RbPuCO5 (P63/mmc) by DFT-PBEsol (remark: doubtful) => conduction-band effective mass 4.72 m0
Nb (Pm-3n), no spin by DFT-r2SCAN => volume 19 Å^3/atom; vs experiment: Nb (Im-3m): volume 18.56 Å³/atom (diffraction)
CaInBr3 (Cmcm), holes by r2SCAN + spin-orbit coupling => Seebeck coefficient at 300 K and a carrier concentration of 1e+18 cm⁻³ 549 μV K⁻¹, Seebeck coefficient at 300 K and a carrier concentration of 1e+19 cm⁻³ 353 μV K⁻¹, Seebeck coefficient at 300 K and a carrier concentration of 1e+20 cm⁻³ 171 μV K⁻¹
manganese indium zirconium sulfide MnIn2Zr2S6 (C2/m) by DFT-r2SCAN => heat of formation -1.3 eV per atom
CO2 (R-3m), at 6 gigapascals by GW (G0W0@r2SCAN) => calculated lowest direct band-gap energy E_dir 11.98 eV
yttrium niobium germanide YNb2Ge2 (I4/mmm) by DFT-r2SCAN => DOS(EF) 0.31 per eV per atom
PbGaO(BO3) (Pnma), (101) slab, O termination above B, Pb, 2 O, Pb and O by DFT-r2SCAN => vertical relaxation of surface oxygen (negative towards the centre of the slab) -0.99 Å
Ni2ZrGe (Cmcm) by DFT-r2SCAN => hyperbolic spectral bandwidth Δ(ħω) 0.00 eV, average interband ε₂ between 800 and 2500 nm 30
cerium sulfide CeS3 (Cmcm) by r2SCAN+rVV10 => me* along c 7.8 m0, electron effective mass along a 21 m0
ruthenium indium germanide Ru2InGe (P4/mmm) by DFT-r2SCAN => volume 15 Å^3/atom
CoNi3 (P-6m2) by PBEsol+DMFT => largest local d moment surviving at long times in the paramagnet 1.010 Bohr magnetons, maximum instantaneous local moment of a d shell 1.683 Bohr magnetons
gallium selenide GaSe (C2/m) by r2SCAN+rVV10 with HSE06 band edges => p-type limit of EF − EV -0.41 eV, n-type doping limit (E_CBM − EF) -0.07 eV